Computed values

According to MACE-MPA-0+D3(BJ) (machine-learned potential), NiAs-type magnesium selenide [P6_3/mmc, no. 194] has a V/N of 20.1 Å³ per atom.

At the r²SCAN level, Ni2ZnIn2 [P-3m1] shows a V/N of 16.1 Å³ per atom.

At the GFN1-xTB (tight binding) level, C [R-3m] (+3.6% uniaxial strain along [0001]) shows a V/N of 8.9 Å³ per atom. As measured, unstrained C (Fd-3m) has a volume of 5.67 Å³/atom (323 K, diffraction).

At the r²SCAN level, cesium platinide [P6_3/mmc, no. 194] shows a V/N of 38.0 Å³ per atom.

According to WC, NbPdAg [I4mm, no. 107] has a V/N of 16.2 Å³ per atom.

At the optB88-vdW level, Ti2CuGe [P4/mmm, no. 123] ((001) biaxial strain, ε = +1%) shows a V/N of 15.0 Å³ per atom.

At the r²SCAN level, Ca2Ir3GaGe4 [P-4m2, no. 115] shows a V/N of 18.3 Å³ per atom.

At the r²SCAN level, LaCoAl4 [Cmcm, no. 63] shows a V/N of 18.4 Å³ per atom. As measured, LaCoAl4 (Pmma) has a volume of 18.40 Å³/atom (diffraction).